{"compound": "rock salt yttrium mononitride", "space_group": "Fm-3m, No. 225", "system": "using the r²SCAN-relaxed structure", "method": "DD-RSH-CAM with spin-orbit coupling", "calculated smallest direct gap [eV]": 1.49, "lab value": "smallest direct gap 1.45 eV (powder, optical absorption edge)"}
{"compound": "C12H10N2O4SZn", "space_group": "C2/c", "method": "r2SCAN+rVV10", "calculated smallest direct gap [eV]": 2.51}
{"compound": "pyrochlore Y2Ti2O7", "space_group": "Fd-3m", "method": "HSE06", "calculated smallest direct gap [eV]": 4.52}
{"compound": "Hg2Ru2O7", "space_group": "Fd-3m", "method": "HSE06", "calculated smallest direct gap [eV]": 1.22}
{"compound": "distorted perovskite strontium hafnium sulfide", "method": "HSE06", "calculated smallest direct gap [eV]": 1.51, "calculated E_gap with SO coupling [eV]": 1.51, "calculated minimum vertical band gap in the presence of SOC [eV]": 1.51}
{"compound": "Ag2GaBSe4", "space_group": "I-4, No. 82", "method": "HSE06", "calculated smallest direct gap [eV]": 1.94, "calculated E_gap with SO coupling [eV]": 1.88, "mass per unit volume [g/cc]": 5.76, "decomposition energy (negative if stable) [meV atom⁻¹]": 25}
{"compound": "ordered Mg1.5Cd0.5Zn2Si3As6S", "space_group": "R3, No. 146", "method": "r2SCANh", "calculated smallest direct gap [eV]": 2.21, "mass per unit volume [g/cc]": 4.20}
{"compound": "AlAsSe3", "space_group": "C2/m, No. 12", "method": "HSE06", "calculated smallest direct gap [eV]": 1.51, "calculated E_gap with SO coupling [eV]": 1.51}
{"compound": "Cs2CePmS4", "space_group": "P2/m", "method": "HSE06", "remark": "4f levels left out", "calculated smallest direct gap [eV]": 2.74}
{"compound": "BaCu3NbO5", "space_group": "P1", "method": "r²SCAN", "calculated smallest direct gap [eV]": 0.89}
{"compound": "La2Be2SiO7", "space_group": "P-421m", "method": "HSE06", "calculated smallest direct gap [eV]": 6.57, "calculated E_gap with SO coupling [eV]": 6.56}
{"compound": "beta-KBiSe2", "system": "cell and ions relaxed in r2SCAN+rVV10", "method": "r2SCAN0", "calculated smallest direct gap [eV]": 2.91, "lab value": "KBiSe2 (alloy, Fm-3m): band gap 0.84 eV (diffuse reflectance)"}
{"compound": "TbVO2(SeO3)2", "space_group": "P21/m, No. 11", "method": "r²SCAN", "remark": "4f levels left out", "calculated smallest direct gap [eV]": 1.87}
{"compound": "C6H6Li2O6", "space_group": "C2/m, No. 12", "method": "HSE06", "calculated smallest direct gap [eV]": 2.43, "calculated E_gap with SO coupling [eV]": 2.41}
{"compound": "Gd3InO6", "space_group": "R-3", "method": "HSE06", "calculated smallest direct gap [eV]": 5.20, "calculated E_gap with SO coupling [eV]": 4.96}
{"compound": "Tl2Cu2ZrTe4", "space_group": "C222, No. 21", "method": "HSE06", "calculated smallest direct gap [eV]": 1.74, "mass per unit volume [g/cc]": 6.86, "decomposition energy (negative if stable) [meV atom⁻¹]": 18}
{"compound": "AuInSe2", "space_group": "I-42m, No. 121", "method": "HSE06", "calculated smallest direct gap [eV]": 2.64}
{"compound": "KNaNdTaO5", "space_group": "P4/nmm, No. 129", "method": "HSE06", "remark": "4f levels left out", "calculated smallest direct gap [eV]": 4.99}
{"compound": "SiS2F12", "space_group": "P-3, No. 147", "method": "HSE06", "calculated smallest direct gap [eV]": 7.48}
{"compound": "strontium orthotellurate (Sr3TeO6)", "space_group": "I41/a, No. 88", "method": "HSE06", "calculated smallest direct gap [eV]": 5.16, "mass per unit volume [g/cc]": 5.59, "decomposition energy (negative if stable) [meV atom⁻¹]": 5}
{"compound": "Ca3Sc4O9", "space_group": "R3", "method": "HSE06", "calculated smallest direct gap [eV]": 5.78}
{"compound": "bismuth chromite (BiCrO3)", "space_group": "C2/c, No. 15", "method": "r2SCAN+U", "calculated smallest direct gap [eV]": 2.25}
{"compound": "C8H14O4", "space_group": "P21/c, No. 14", "method": "HSE06", "calculated smallest direct gap [eV]": 5.01, "calculated E_gap with SO coupling [eV]": 4.97}
{"compound": "ZnBeS2", "space_group": "R3m, No. 160", "method": "r²SCAN", "calculated smallest direct gap [eV]": 3.87}
{"compound": "SrZnMoF7", "space_group": "P21/c, No. 14", "method": "HSE06", "calculated smallest direct gap [eV]": 4.31}
{"compound": "Na2In2SiS6", "space_group": "Cc, No. 9", "system": "using the r²SCAN-relaxed structure", "method": "G0W0 from r2SCAN, plus r2SCAN's shift by spin-orbit coupling", "calculated smallest direct gap [eV]": 4.17, "lab value": "band gap 3.27 eV (monoclinic)"}
{"compound": "LiNpSb2O8", "space_group": "Cmmm", "method": "HSE06", "calculated smallest direct gap [eV]": 3.25}
{"compound": "Ag2InGaS4", "space_group": "I-42m", "method": "HSE06", "calculated smallest direct gap [eV]": 1.54, "mass per unit volume [g/cc]": 4.73, "decomposition energy (negative if stable) [meV atom⁻¹]": 19}
{"compound": "ordered CdTe0.25Se0.25S0.5", "space_group": "I-4, No. 82", "method": "HSE06", "calculated smallest direct gap [eV]": 1.68, "calculated E_gap with SO coupling [eV]": 1.55}
{"compound": "TlCoBr4", "space_group": "P-1, No. 2", "method": "HSE06", "calculated smallest direct gap [eV]": 0.49}
{"compound": "CsRbPdI4", "space_group": "Pmmm", "method": "HSE06", "calculated smallest direct gap [eV]": 2.14, "calculated E_gap with SO coupling [eV]": 1.75, "calculated minimum vertical band gap in the presence of SOC [eV]": 2.00}
{"compound": "RhV3S6", "space_group": "P-1, No. 2", "method": "HSE06", "calculated smallest direct gap [eV]": 1.10}